trigonal NaUCl₆ [P3̄1c]; r²SCAN+rVV10; computed band gap 1.74 eV
GaAl5P5As [P3m1], -3.6% biaxial strain in the (0001) plane, other dimensions held; vdW-DF3-opt1; computed band gap 0.84 eV
Ti2Mo2S5Te3 [P3m1], +2.25% uniaxial strain along [1-100], other dimensions held; HSE06+D3(BJ); computed band gap 0.00 eV
orthorhombic Ga₅P₃Se₃ [Pmm2]; HSEsol; computed band gap 1.57 eV
tetragonal Li₂CdSiSe₄ [I4̄2m]; optB86b-vdW+U; computed band gap 1.73 eV
orthorhombic BaYAuTe₂Se [Cmcm]; hybrid DFT (HSE06); computed band gap 1.33 eV
stannite Cu₂CdSnSe₄ [I4̄2m]; DFT (r2SCAN); computed band gap 0.00 eV; vs experiment: band gap 0.98 eV
tetragonal AlB₄N₅ [I4̄m2], under biaxial strain of -2.25% in the (001) plane, other dimensions fixed; M06-2X; computed band gap 7.48 eV
hexagonal Zn₄InAlO₇ [P6₃/mmc], -1.6% axial strain in the [11̄00] direction; HSE06@PBE; computed band gap 3.06 eV
trigonal Li₂VF₆ [P3̄1m]; PBEsol+SOC; computed band gap 0.00 eV
cubic Pb₃ZnO₄ [P2₁3]; hybrid DFT (HSE06); computed band gap 3.05 eV
Bi2CN2O2 [P-3m1]; optB88-vdW; computed band gap 2.02 eV
Ga4AlAsN6 [R3]; hybrid DFT (HSE06); computed band gap 1.63 eV
rhombohedral HfSiC₂ [R3m], +1.5% axial strain in the [0001] direction; hybrid DFT (HSE06); computed band gap 1.32 eV
trigonal BaBiOsO₆ [P312]; DFT (r2SCAN); computed band gap 0.00 eV
cubic Cs₂Pb₂O₃ [I2₁3]; r²SCAN+rVV10; computed band gap 1.99 eV